Simulation summary

Calculations on HgCdTe2 in P3221 with HSE06+D3 yield an average volume per atom of 29 Å³/atom. Calculations on Fe3Hf4Mn in P4/mmm, no. 123 with optPBE-vdW yield an average volume per atom of 16 Å³/atom. Calculations on Ag2CdGeS3Se in Cm with DFT-LDA yield an average volume per atom of 22 Å³/atom. With DFT (r2SCAN), we obtain for BaHfKNO5W in Imm2, no. 44 an average volume per atom of 14 Å³/atom. Calculations on ZrNiPdAl5 in I4mm with DFT (r2SCAN) yield an average volume per atom of 15 Å³/atom. As measured, C8H8Cl2O4S (P-1) has a volume of 11.94 Å³/atom (296 K, diffraction). Calculations on C8H8Cl2O4S in P-1 with r²SCAN+rVV10 yield an average volume per atom of 11 Å³/atom. When BiVO4 (Pbcn) is measured, the volume is 13.46 Å³/atom (diffraction). Calculations on tetragonal scheelite BVO with B3LYP yield an average volume per atom of 13 Å³/atom. Calculations on Ga3GeRh2Sc2 in Cm, no. 8 with DFT (r2SCAN) yield an average volume per atom of 16 Å³/atom. With DFT (r2SCAN), we obtain for Ir5La12Rh2 in C2/m, no. 12 an average volume per atom of 31 Å³/atom. Calculations on BiNO5Pb in Cm, no. 8 with r²SCAN+rVV10 yield an average volume per atom of 14 Å³/atom. With rev-vdW-DF2, we obtain for PbSeSnTe in Amm2, no. 38 (biaxially strained by +1% in the (010) plane) an average volume per atom of 31 Å³/atom. With DFT (r2SCAN), we obtain for ZrTaSi in P4/nmm an average volume per atom of 18 Å³/atom. With optB86b-vdW, we obtain for Al5Mg in Cmcm, no. 63 an average volume per atom of 17 Å³/atom. With r²SCAN+U+rVV10, we obtain for vanadium diiodide (VI2) in R-3m, no. 166 an average volume per atom of 33 Å³/atom. Calculations on AlN7Sc5Y in R3m, no. 160 with DFT (PBEsol) yield an average volume per atom of 11 Å³/atom. Calculations on F6PbTi in R-3m, no. 166 with DFT (r2SCAN) yield an average volume per atom of 13 Å³/atom. Calculations on FeRh2Zr5 in Pbam, no. 55 with DFT (r2SCAN) yield an average volume per atom of 19 Å³/atom. Calculations on Cr2S4Zr in C2/m, no. 12 ((010)-layered antiferromagnetic order) with DFT (r2SCAN) yield an average volume per atom of 18 Å³/atom. With DFT (r2SCAN), we obtain for B2FeMn5Ti2 in P4/mbm, no. 127 an average volume per atom of 12 Å³/atom. Calculations on Ir3La2PdSi4 in P-4m2, no. 115 with hybrid DFT (HSE06) yield an average volume per atom of 18 Å³/atom. With r²SCAN+rVV10, we obtain for Ag3Br8MgNa3 in R-3m, no. 166 an average volume per atom of 26 Å³/atom. Calculations on As12Be8P4Si7W in P1, no. 1 with DFT (r2SCAN) yield an average volume per atom of 19 Å³/atom. With r²SCAN+rVV10, we obtain for F28H8K10N2NaRhZn6 in P1, no. 1 an average volume per atom of 13 Å³/atom. When Cu2CdSnSe4 (I-42m) is measured, the volume is 24.26 Å³/atom (diffraction). With PET-OMat-S (machine-learned potential), we obtain for Cu2CdSnSe4 in Pmm2 an average volume per atom of 25 Å³/atom. In the lab, LiNbO3 (R-3) shows a volume of 11.26 Å³/atom (diffraction). With hybrid DFT (HSE06), we obtain for ilmenite-type LiNbO3 in R-3 an average volume per atom of 11 Å³/atom. Calculations on CsKGeTe3 in P-1 with r²SCAN+rVV10 yield an average volume per atom of 41 Å³/atom. With DFT (r2SCAN), we obtain for BiMg2Na2P in P4mm, no. 99 an average volume per atom of 25 Å³/atom. With r²SCAN0, we obtain for As2Ba2Mg2O in I4/mmm, no. 139 an average volume per atom of 23 Å³/atom. In experiments on FePt3 (Pm-3m), the volume is 14.42 Å³/atom (diffraction). With LAK, we obtain for isoferroplatinum (FePt3) an average volume per atom of 15 Å³/atom. With r²SCAN+rVV10, we obtain for Pb2SSnTe2 in P3m1, no. 156 (biaxially strained by -0.8% in the (0001) plane) an average volume per atom of 30 Å³/atom. Calculations on 3R-niobium disulphide with r²SCAN+D3(BJ) yield an average volume per atom of 19 Å³/atom. With DFT (PBEsol), we obtain for Ti6CdSn in Pmm2 an average volume per atom of 17 Å³/atom.